DFT results

[r2SCAN+rVV10] Ce7Ni3 (P63mc, hexagonal) (remark: it relaxed far from the starting structure): E_form = -0.1 eV/atom
[r²SCAN] D022 vanadium trialuminide: dν/dP of the highest-wavenumber mode = 4.5 cm-1/GPa, mode Grüneisen parameter γ(ω_max) = 1.48, min. Grüneisen γ (modes ≥ 50 cm-1) = 1.45, bulk modulus of elasticity = 132 GPa
[r2SCAN with spin–orbit coupling] Sn(SO4)2 (tin(IV) sulfate) (C2/m, monoclinic): r2SCAN gap with SOC = 3.78 eV
[r²SCAN] La2Y2Ge2O (I4/mmm, tetragonal): slope of ln(magnetic moment) vs. ln(volume) = 1.98, B = 75.0 GPa
[r2SCAN+rVV10] LaAlO3 (01-12) (R-3c)/CaWO4 (001) (I41/a): smallest cross-interface atomic separation = 2.24 angstrom
[r2SCAN+U] K2SrUCl8 (P2/m): shortest U–Cl bond length = 2.61 angstrom, shortest Sr–Cl bond length = 2.77 angstrom, shortest K–Cl bond length = 2.99 angstrom
[phonons at Γ and the response to a field (r2SCAN+rVV10)] CuGaTeS (Cc, monoclinic): low-frequency dielectric constant used as input to AMSET = 12.1, effective PO phonon energy ħω_PO = 32 meV
[r²SCAN] Ca3Au8Sn (R3m): bulk modulus B0 = 91 GPa
[r²SCAN] Ti3Ga2Al (P4/mmm, tetragonal): atomic volume = 16 Å³ per atom
[r2SCAN+rVV10] BaUP2S8 (P42/mbc, tetragonal), at T = 600 K: lattice contribution to the thermal conductivity = 0.87 W/(m K), lattice thermal conductivity κ_pure of isotopically pure material = 0.88 W/(m K), κph with boundary scattering for 100 nm grains = 0.68 W/(m K), phonon thermal diffusivity = 0.56 mm²/s, ρc_v = 1.57 MJ/(m³ K), heat-capacity-weighted anharmonic phonon linewidth as a percentage of frequency = 4.7
[HSE06] CsAlPH (P63mc): calculated minimum direct energy gap = 2.93 eV, calculated band gap in the presence of spin-orbit coupling = 2.54 eV
[r²SCAN] ScGa3N4 (Cm, monoclinic): percentage change in lattice constant a for a volume change of 1% = 0.35, percentage b-axis strain at 1% volumetric strain = 0.33, linear strain along c (%) per 1% increase in volume = 0.31
[r²SCAN] Mn6AlGe (P4/mmm): elastic constant C11 = 150 GPa, elastic constant C12 = 66.5 GPa, elastic constant C13 = 62.4 GPa, elastic constant C33 = 183 GPa, elastic constant C44 = 96.6 GPa, elastic constant C66 = 95.3 GPa
[MVS] Ti2NbRu6Al3 (C2/m, monoclinic): average DOS within approximately ±0.4 eV of the Fermi level = 0.683 states/eV per atom
[r²SCAN] Ac2MgRuO6 (Fm-3m, cubic): CBM effective mass = 2.60 m0
[optB86b-vdW] Ta4IrCo (P4/mcc, tetragonal) (remark: doubtful: it includes the strain energy of another functional's geometry): E_form = -0.3 eV/atom
[r²SCAN] Ca2Rh3IrGe4 (P-4m2): (ρλ)_max (worst transport axis) = 22.8 ×10⁻¹⁶ Ω m²
[r2SCAN+rVV10] LiTiW6Si14N28 (R3, rhombohedral): density = 6.11 g cm⁻³, decomposition energy ΔEd (compound minus competing phases) = 48 meV atom⁻¹, atomisation energy per atom = 6.35 eV/atom, D(EF) = 0.10 per eV per atom
[r2SCAN shifted to the HSE06 gap] FrTlF3 (Fm-3m): energy at which direct absorption first reaches 10 per micrometre = 4.03 eV, α_dir(589 nm) = 0.00 per μm, ideal solar cell efficiency for a 0.5 μm thick absorber with direct absorption only = 0.0 %
[r2SCAN+rVV10] Sr2Ca3V3O13 (P-6, hexagonal): calculated minimum direct energy gap = 2.46 eV
[r2SCAN+U] Ag2NiRhF8 (P2/m): mean phonon frequency ⟨ω⟩ for Ag atoms = 109 1/cm, mean phonon frequency ⟨ω⟩ for Ni atoms = 225 1/cm, mean phonon frequency ⟨ω⟩ for Rh atoms = 253 1/cm, mean phonon frequency ⟨ω⟩ for F atoms = 286 1/cm
[r2SCAN+rVV10] cubic potassium bismuthide: Pugh's ductility index (B/G) = 1.77, longitudinal wave velocity = 2.68 km/s, S-wave velocity VS = 1.52 km/s, Debye velocity = 1.69 km/s, Debye temperature θD = 149 K, amorphous limit of the lattice thermal conductivity = 0.28 W/(m K)
[r2SCAN+rVV10] NiAsSe (Pmn21): atomic volume = 17 Å³ per atom [measured: NiAsSe (P213): volume 16.66 Å³/atom (diffraction)]
[PET-OMat-S (machine-learned potential)] Na2SrSeS (P3m1, trigonal), SL with (m, n) = (1, 1): arithmetic mean of the Voigt and Reuss shear moduli = 20.21 GPa, Young's modulus E in the Hill approximation = 50.35 GPa, highest Gamma-point phonon wavenumber of the calculated cell = 202.2 1/cm, νH = 0.245, longitudinal acoustic velocity (polycrystalline average) = 4.438 km/s, transverse sound velocity vt of the polycrystalline aggregate = 2.578 km/s
[r²SCAN] Mn4Ni3Cu8Au (P4mm, tetragonal): density = 9.35 g cm⁻³, decomposition energy ΔEd (compound minus competing phases) = 58 meV atom⁻¹, atomisation energy per atom = 3.94 eV/atom, D(EF) = 0.26 per eV per atom
[r²SCAN] K3Ca2RuO6 (C2/m, monoclinic), at T = 600 K: cubic anharmonicity of the forces at classical thermal amplitudes as a percentage of the harmonic term = 25, four-phonon percentage of the total scattering rate of heat-carrying phonons = 15, percentage of lattice thermal conductivity from wave-like tunnelling = 16
[r2SCAN+rVV10] Hg4MnSe5 (I-4): shortest Mn–Se bond length = 2.52 angstrom, shortest Hg–Se bond length = 2.65 angstrom
[r²SCAN] tetragonal PbTiO3 (P4mm), Pb 4f core level, reference: lead, in space group 225: binding energy relative to the valence band maximum = 136.69 eV, BE shift = -0.21 eV, initial-state contribution to the core-level shift = -1.73 eV, final-state screening contribution to the chemical shift = 1.53 eV
[r2SCAN+rVV10 with HSE06 band edges] WO(P2O7) (C2/m, monoclinic), point defect F_O, 4i site at (0.01, 0, 0.76) (remark: further charges may be stable; Its formation energy is below zero at every Fermi level, so either the crystal takes up this defect in bulk, or a competing phase that would limit it isn't listed): ZPL (h⁺ capture at q = 0) = 2.51 eV, lattice relaxation energy for hole capture by the 0 charge state = 0.77 eV, mean phonon energy ħω for hole capture at q = 0 = 120 meV, Huang–Rhys factor (lower bound) for hole capture in the 0 charge state = 6.4, classical barrier height Eb for nonradiative h⁺ capture at q = 0 = 0.99 eV, PL peak position for radiative hole capture by the 0 charge state = 1.74 eV
[r²SCAN] Co2NiRh (I-4m2) (remark: metallic, and in good metals electrons carry most of the heat): Pugh's ductility index (B/G) = 2.33, longitudinal wave velocity = 5.91 km/s, S-wave velocity VS = 3.09 km/s, Debye velocity = 3.45 km/s, Debye temperature θD = 453 K, amorphous limit of the lattice thermal conductivity = 1.3 W/(m K)
[HSE06] TlVPS5 (C2/m, monoclinic): calculated Eg = 1.4 eV
[HSE06] Au5Zn2 (C2/c, monoclinic), (100) face, 12.7 Å slab: calculated Eg = 0.0 eV